Calculated properties

formula  space group  system  theory  remark  theoretical minimum direct band gap [eV]  experimental value
CuPt-ordered In0.5Al0.5P  -  at the lattice parameters of InGaP2  GGA-PBE  -  1.381  In0.5Al0.5P (alloy, F-43m): smallest direct gap = 2.69 eV (film, 5 K)
ordered CdSe0.5Te0.5  #156  at the lattice parameters of Hg2SeTe  GGA-PBE  -  0.218  -
ordered In0.5Ga0.5N  #115  -1% isotropic strain within the (110) plane  GGA-PBEsol  -  0.320  In0.5Ga0.5N (alloy, wurtzite, P63mc): band gap = 1.75 eV (film, 295 K, optical absorption)
half-Heusler CoZrSb  -  at the lattice parameters of ZrCoBi  AM05  -  1.728  -
MgZnTe2  R3m  (11-20) surface, 8.8 Å film  HSEsol  -  2.916  -
beta-H2CdO2  -  -1% isotropic strain within the (0001) plane  PBEsol+D3(BJ)  -  1.972  -
Zn6S5Se  #156  -0.75% isotropic strain within the (0001) plane  GGA-PBEsol  -  1.536  -
AlH3  R-3c  at 20 GPa  GW (G₀W₀@PBE)  -  5.376  AlH3 (R-3c) at ambient pressure: optical gap = 3.72 eV (powder, UV-vis diffuse reflectance absorption edge)
3C-carborundum  #216  +2.4% strain applied along the [110] axis  GW (G₀W₀@PBE)  -  5.389  unstrained SiC (cubic, F-43m): smallest direct gap = 6.0 eV (300 K)
GaSc2N3  #139  -  PBEsol0  -  2.210  -
InBPSb  #160  3 GPa  r2SCAN meta-GGA  -  0.928  -
AlBaGeH  #156  -  MS2  -  1.306  -
AlCaSiH  #156  -  GGA-PBE  -  1.285  -
zinc-blende ZnSe  #216  -  HSE06@PBE  -  2.293  band gap = 2.82 eV (zincblende, 0 K)
Zr2Mg3O7  #139  -  GGA-PBEsol  -  1.266  -
ordered Ge0.625Si0.375  #156  -0.8% strain applied along the [1-100] axis  PBE0  doubtful: the step to a band edge, which was taken from another method's bands, may not hold here  1.713  -